Simulation summary

tetragonal Ca2Ni4SiP3 [P4mm] | r2SCAN | modulus of rigidity 76.7 GPa | elastic modulus (E) 190 GPa | Poisson ratio 0.24 | mass density 5.06 g/cm³ | K 122 GPa | universal elastic anisotropy index 0.28
triclinic Ag16Cu8RhO4(PO4)7 [P1] | r2SCAN | modulus of rigidity 20 GPa | elastic modulus (E) 54 GPa
hexagonal Sc4GaC2S [P-6m2] | r2SCAN | modulus of rigidity 70.7 GPa | elastic modulus (E) 174 GPa | Poisson ratio 0.23 | mass density 3.86 g/cm³ | K 107 GPa | universal elastic anisotropy index 0.22
spinel ZnAl2S4 | r2SCAN | modulus of rigidity 51 GPa | elastic modulus (E) 129 GPa
Nb4Ga2C [Fd-3m] | r2SCAN | modulus of rigidity 111 GPa | elastic modulus (E) 281 GPa | Poisson ratio 0.27 | mass density 8.18 g/cm³ | K 205 GPa | universal elastic anisotropy index 0.11
MgZnGe [Pnma] | r2SCAN | modulus of rigidity 28.3 GPa | elastic modulus (E) 75.0 GPa | Poisson ratio 0.33 | mass density 5.10 g/cm³ | K 71.5 GPa | universal elastic anisotropy index 1.7
trigonal ordered Cs0.5Rb0.5Hf2Zr2N5 [P-3m1] | r2SCAN | modulus of rigidity 26 GPa | elastic modulus (E) 67 GPa
orthorhombic TiNb5GeSb [Pmm2] | r2SCAN | modulus of rigidity 56 GPa | elastic modulus (E) 151 GPa
cubic SnWO4 [P2_13] | r2SCAN | modulus of rigidity 17.3 GPa | elastic modulus (E) 39.9 GPa | Poisson ratio 0.16 | mass density 6.10 g/cm³ | K 19.3 GPa | universal elastic anisotropy index 0.00 [measured: bulk modulus 22.9 GPa (powder, synchrotron XRD in a diamond-anvil cell)]
tetragonal CdIn10S16 [P-4m2], NSP calculation | r2SCAN | modulus of rigidity 22.5 GPa | elastic modulus (E) 60 GPa
orthorhombic PbZrO4 [Cmmm] | r2SCAN | modulus of rigidity 75 GPa | elastic modulus (E) 197 GPa
Sr2Pd3Zn4Ga [P-4m2] | r2SCAN | modulus of rigidity 18.3 GPa | elastic modulus (E) 50.7 GPa | Poisson ratio 0.39 | mass density 6.90 g/cm³ | K 73.2 GPa | universal elastic anisotropy index 1.7